Calculated properties

HSE06@PBE predicts that a neutral O vacancy (site 8 of 10) in Ta3NbO10 (Pm) (28-atom cell) has a computed widest gap near the Fermi level of 3.296 eV and a computed gap between filled and empty levels of 1.521 eV. r²SCAN gives cubic NaPd<sub>2</sub>Y (Fm-3m, #225) an energy of formation of -0.51 eV/atom. r²SCAN+rVV10 gives orthorhombic N<sub>2</sub>NaNb (Pna2<sub>1</sub>, #33) a volume of 15.3 Å³/atom. r²SCAN, of the electrons alone, at long wavelengths gives trigonal GeLi<sub>2</sub>Te<sub>2</sub> (P-3m1, #164) a birefringence of 0.629 and a refractive index of 3.330. r²SCAN+D4 predicts that trigonal FNTh (P-3m1, #164) has a density of 9.10 g/cm³ and an energy above competing phases of 61 meV/atom. r²SCAN predicts that trigonal Fe<sub>3</sub>LaO<sub>9</sub>Sr<sub>2</sub> (P-3m1, #164) has a density of 6.02 g/cm³, an energy above competing phases of -3 meV/atom and a cohesive energy of 5.60 eV/atom. r²SCAN predicts that orthorhombic Sn<sub>2</sub>Th (Cmcm, #63) has an energy of formation of -0.58 eV/atom. r²SCAN+D4 gives orthorhombic MgO<sub>3</sub>Zn<sub>2</sub> (Cmc2<sub>1</sub>, #36) (under uniaxial strain of -3% in the [010] direction) a computed smallest direct gap of 2.040 eV. When MgO3Zn2 (alloy, P63mc) is measured, the band gap is 3.99 eV (film, optical transmission). r²SCAN gives rhombohedral Cu<sub>3</sub>KO<sub>2</sub> (R-3m, #166) a density of 4.40 g/cm³, an energy above competing phases of 108 meV/atom and a cohesive energy of 3.73 eV/atom. r²SCAN predicts that orthorhombic BaGeNi<sub>2</sub> (Pmmn, #59) has a density of 5.10 g/cm³, an energy above competing phases of 220 meV/atom, a cohesive energy of 4.00 eV/atom and a states at Fermi level of 0.64 per eV per atom. r²SCAN gives triclinic CCdO<sub>6</sub>Re (P-1, #2) a static permittivity of 5.4. HSE gives orthorhombic CNSTl (Pbcm, #57) a computed least direct gap of 2.89 eV. r²SCAN predicts that cubic InLiPd<sub>3</sub> (Pm-3m, #221) has a density of 9.37 g/cm³, an energy above competing phases of 438 meV/atom and a states at Fermi level of 0.14 per eV per atom. r²SCAN predicts that orthorhombic O<sub>4</sub>RhV (Cmmm, #65) has an energy of formation of -1.80 eV/atom. r²SCAN predicts that tetragonal BaCu<sub>2</sub>SSe (I4mm, #107) has an energy of formation of -1.06 eV/atom. HSE predicts that tetragonal PtS (P4<sub>2</sub>/mmc, #131) (uniaxially strained by +1% along [001], zero transverse strain) has a computed smallest direct gap of 1.742 eV. Experiment gives unstrained PtS (P42/mmc) a band gap of 0.64 eV (thermal gap). r²SCAN predicts that tetragonal HfMoNb<sub>4</sub>Sn<sub>2</sub> (P-4m2, #115) has a density of 9.81 g/cm³, a cohesive energy of 5.73 eV/atom and a states at Fermi level of 1.31 per eV per atom. PET-OMAD-S (machine-learned potential) predicts that hexagonal PTa (P-6m2, #187) has a volume of 15.5 Å³/atom. SevenNet-l3i5 (machine-learned potential) predicts that trigonal GdO<sub>3</sub>Y (P3m1, #156) has a volume of 14.2 Å³/atom. HSE predicts that monoclinic KO<sub>12</sub>Th<sub>2</sub>V<sub>3</sub> (C2/c, #15) has a computed band gap of 4.94 eV. r²SCAN gives tetragonal Al<sub>2</sub>BaPt<sub>2</sub> (I4/mmm, #139) a net moment of 0.00 μB/atom. GGA-PBEsol gives CaYPo2 (R-3m) a volume of 31.7 Å³/atom. r²SCAN+U predicts that tetragonal F<sub>9</sub>K<sub>3</sub>Ni<sub>2</sub>Pd (P4/mmm, #123) has a largest atomic moment of 1.72 μB and a magnetisation of 0.00 T. r²SCAN predicts that YBi2O4Cl (P4/mmm) has a static permittivity of 24.1. r²SCAN predicts that tetragonal As<sub>2</sub>Fe<sub>2</sub>K (I4/mmm, #139) has a density of 4.61 g/cm³, an energy above competing phases of -50 meV/atom, a cohesive energy of 3.55 eV/atom and a states at Fermi level of 0.39 per eV per atom. r²SCAN predicts that KCdAs (P63/mmc) has a volume of 29.8 Å³/atom. r²SCAN predicts that DyPt4Pb (F-43m) has a density of 17.08 g/cm³, an energy above competing phases of 77 meV/atom and a states at Fermi level of 0.64 per eV per atom. r²SCAN predicts that RhTe4 (P21/c) has a net moment of 0.00 μB/atom. HSE gives rhombohedral CrF<sub>3</sub> (R-3c, #167) a narrowing of the HSE06 gap on aligning the spins of 0.70 eV and a HSE06 gap with parallel spins of 4.61 eV. r²SCAN+U, scaled to measurement gives tetragonal K<sub>2</sub>O<sub>6</sub>P<sub>2</sub>Zn (P-42<sub>1</sub>m, #113) an energy of Mn²⁺'s emission from r2SCAN+U of 2.28 eV. GGA-PBEsol gives cubic PtSc<sub>2</sub>Tc (Fm-3m, #225) a density of 9.64 g/cm³ and a states at Fermi level of 0.54 per eV per atom. WC predicts that trigonal Cd<sub>2</sub>P<sub>2</sub>Sr (P-3m1, #164) (fixed CaCd<sub>2</sub>P<sub>2</sub> cell) has a computed smallest direct gap of 0.977 eV. As measured, Cd2P2Sr (P-3m1) has a band gap of 1.29 eV (a direct gap, at 298 K, by photoluminescence, on a powder).